At the r2SCAN+rVV10 level, monoclinic calcium niobium oxynitride in Cc shows a formation enthalpy of -2.57 eV/atom.
According to PET-MAD-S 1.6 (machine-learned potential), 2H-SiC in P63mc (at 20 GPa) has a mean atomic volume of 9.5 Å3/atom. In the lab, SiC (P63mc) at ambient pressure shows a volume of 10.34 Å³/atom (diffraction).
According to PBEsol, rhombohedral ScTa2B4C in R-3m has a density of 9.87 g/cm^3 and a density of states at the Fermi level of 0.22 per eV per atom.
According to r2SCAN+U fit to orders, Tl2CrBr4 in Cmce (transition: Curie) has a Weiss constant from a fit to ordered spin states of 438 K and a magnon band width W_mag (fit to spin configurations) of 113 meV.
According to PBEsol, tetragonal AgInO in P4/mmm (external pressure of 2.5 GPa) has a lowest zone-center optical phonon frequency (negative if imaginary) of -135.6 cm⁻¹.
According to G0W0 with the Bethe-Salpeter equation (from r2SCAN), orthorhombic ordered Cs0.625Na0.375Br in Pmmm has a calculated optical bandgap at the G0W0/BSE level of 5.66 eV, a lowest direct exciton energy (G0W0+BSE) of 5.68 eV and a calculated binding energy of the exciton associated with the optical gap of 0.72 eV.
According to PBEsol, gallium(III) arsenide has a polycrystalline longitudinal elastic wave velocity vl of 4.896 km s⁻¹, an isotropic aggregate VS of 2.854 km s⁻¹ and a Debye temperature from elastic wave velocities of 332.9 K. Experimentally, GaAs (F-43m) has a longitudinal speed of sound of 5.24 km/s, a transverse speed of sound of 3.35 km/s (single crystal, 300 K, piezoelectrically active shear mode) and a Debye temperature of 345 K (calorimetric, low-temperature T^3 limit of the heat capacity).
At the r2SCAN+rVV10 level, SbOBr in Pbcm shows an ω_max(Γ) without LO-TO splitting of 685 cm⁻¹, a frequency of the most intense Raman mode in the 120–400 cm⁻¹ range of 185 cm⁻¹, a Raman scattering efficiency of the strongest peak in the 120–400 cm⁻¹ range of 2194.6 10⁻⁹ per cm and steradian, a combined scattering efficiency of all Raman peaks from 120 to 400 cm⁻¹ (longitudinal optical phonons omitted) of 2371.0 10⁻⁹ per cm and steradian and a fraction of the full spectrum's integrated Raman intensity due to the strongest line from 120 to 400 cm⁻¹ of 41 %.